Simulation summary

compound	symmetry	system	theory	remark	result	expt.
SnSO4	P21/c	-	r2SCAN	-	hole density of states mass 8.4 m_e; effective density of valence states at 300 K 6.1e+20 per cm³; distance to the next valence band 0.00 eV	-
Zn4Te3Se	P-43m	Zn migration by the vacancy mechanism, charge: 2, path: the easiest	HSE06 on a learned potential's paths	-	migration barrier 1.15 eV	-
Ni4Zn8In	I4/mmm	-	r2SCAN	-	unscreened plasma energy of free electrons 6.42 eV; least unscreened plasma energy over polarisations 4.73 eV; lowest plasmon 12.71 eV; plasmonic quality −ε1/ε2 at 633 nm 0.12; sunlight absorbed by an opaque piece 34 %; daylight through a 10 nm film 26 %	-
ScPd6Ga	Cmmm	-	r2SCAN	-	elastic constant (C11) 182 GPa; elastic constant (C12) 157 GPa; elastic constant (C13) 172 GPa; elastic constant (C22) 194 GPa; elastic constant (C23) 127 GPa; elastic constant (C33) 199 GPa	-
AgBiF4	P4/mmm	-	PBEsol	doubtful	hole mass (harmonic mean over directions) 4.731 m_e	-
RbCoRhSe3	P21/m	-	r2SCAN	-	hole mass (at 5° from [101]) 1.6 m_e; hole mass (along b) 4.1 m_e; hole mass (at 13° from [10−1]) 15 m_e	-
Nb2AlC(0001) on top of Ge2As2Te5(0001)	-	-	r2SCAN+rVV10	-	shortest distance across 2.70 Å; interface dipole 0.458 eV	-
As2SeS2	P21	-	r2SCAN+rVV10	-	energy of formation -0.16 eV per atom	-
NaYSn2O6	P4/mmm	-	SevenNet-l3i5+D3(BJ) (machine-learned potential)	-	elastic constant C44 59.41 GPa; Poisson's ratio (Hill average) 0.290; longitudinal speed of sound in a polycrystal 6.808 km/s; transverse speed of sound in a polycrystal 3.700 km/s; elastic Debye temperature 522.5 K	-
vysotskite (PdS)	P42/m	p-type carriers	r2SCAN+SOC	The undoped crystal's own electrons and holes change the coefficient by 10 μV/K or more up to 10¹⁹ per cm³ at 300 K, up to 10²⁰ at 600 K and up to 10²¹ at 900 K, and the second set's often at heavier doping and lower temperature too. Those values, of which some even have their sign reversed, hang on the gap, and on giving electrons and holes the same relaxation time. r2SCAN usually makes a gap too narrow. HSE06 gives these bands a gap of 0.87 eV	Seebeck coefficient at 300 K (doping 1e+18 per cm³) -39 μV/K; Seebeck coefficient at 300 K (doping 1e+19 per cm³) 417 μV/K; Seebeck coefficient at 300 K (doping 1e+20 per cm³) 304 μV/K; Seebeck coefficient at 300 K (doping 1e+21 per cm³) 133 μV/K	-
CdHg2ZnTe4	P-4m2	+2% biaxial strain in the (110) plane	HSE06	-	lowest optical phonon at the zone centre (negative if imaginary) 24.72 cm⁻¹	-
Sc2AuZn	P4/mmm	-	r2SCAN	-	volume 18.9 Å³ per atom	-
NiRhSn4	P4/mmm	-	r2SCAN	-	nearest neighbours (Ni–Sn) 2.70 Å; nearest neighbours (Rh–Sn) 2.74 Å	-
monoclinic WO3	P21/c	p-type carriers	r2SCAN+SOC	-	highest power factor over relaxation time (300 K) 21 ×10¹⁰ W/(m K² s); highest power factor over relaxation time (600 K) 50 ×10¹⁰ W/(m K² s); highest power factor over relaxation time (900 K) 66 ×10¹⁰ W/(m K² s)	-
Sc11Os4	Fm-3m	-	r2SCAN	-	shear modulus 30.8 GPa; Young's modulus 84.4 GPa; Poisson ratio 0.37; density 7.04 g/cm³; hydrostatic bulk modulus 107 GPa; universal anisotropy index 0.10	-
Sr3Sc2O6	I4/mmm	holes	HSE06+SOC	-	Seebeck coefficient at 600 K (doping 1e+18 per cm³) 635 μV/K; Seebeck coefficient at 600 K (doping 1e+19 per cm³) 437 μV/K; Seebeck coefficient at 600 K (doping 1e+20 per cm³) 242 μV/K; Seebeck coefficient at 600 K (doping 1e+21 per cm³) 93 μV/K	-
α-Si3N4	P31c	+1.5% biaxial strain in the (11-20) plane	PBEsol	-	lowest optical phonon at the zone centre (negative if imaginary) 194.5 cm⁻¹; mean electronic relative permittivity 4.364; long-wavelength refractive index (mean over directions) 2.089	unstrained Si3N4 (P63/m): electronic permittivity = 4; unstrained Si3N4 (α, P31c): refractive index = 2.1 (single crystal)
Mo4W5	C2/m	-3% biaxial strain in the (001) plane	r2SCAN	-	density of states within about 0.2 eV of the Fermi level 0.482 states/eV per atom; energy relative to the unstrained cell 52.95 meV/atom; mean in-plane stress, positive in tension -18.25 GPa	-
zincblende CuO	-	+1.2% uniaxial strain along [110]	PBEsol+DMFT	-	largest lasting moment of a d shell in the paramagnet 0.935 μB; largest instantaneous moment of a d shell 0.972 μB	-
La8Sn4O3	Pmm2	-	r2SCAN+rVV10	-	density 6.47 g/cm³; cohesive energy 5.59 eV/atom; states at Fermi level 0.183 per eV per atom	-
Zr2SnS6	C2/m	-	vdW-DF3-opt1	-	energy of formation -1.29 eV per atom	-
YCu5Al7	Imm2	-	r2SCAN	-	states at the Fermi level 0.23 per eV per atom	-
PrRhC2	Amm2	-	r2SCAN+SOC	The undoped crystal's own electrons and holes change the coefficient by 10 μV/K or more up to 10²¹ per cm³ at 300 K, up to 10²¹ at 600 K and up to 10²¹ at 900 K, and the second set's often at heavier doping and lower temperature too. Those values, of which some even have their sign reversed, hang on the overlap, and on giving electrons and holes the same relaxation time. r2SCAN can close a real gap	undoped conductivity over relaxation time (c, 300 K) 86 ×10¹⁸ per Ω m s; undoped conductivity over relaxation time (c, 600 K) 87 ×10¹⁸ per Ω m s; undoped conductivity over relaxation time (c, 900 K) 90 ×10¹⁸ per Ω m s	-
Ir3Si	I4/mcm	at 600 K	r2SCAN	metallic, and in good metals electrons carry most of the heat; by r2SCAN, their part is 9.3 W/(m K) at 300 K; the lattice part leaves out scattering by electrons, so may be too high	lattice thermal conductivity (a) 2.3 W/(m K); lattice thermal conductivity (b) 2.3 W/(m K); lattice thermal conductivity (c) 2.3 W/(m K)	-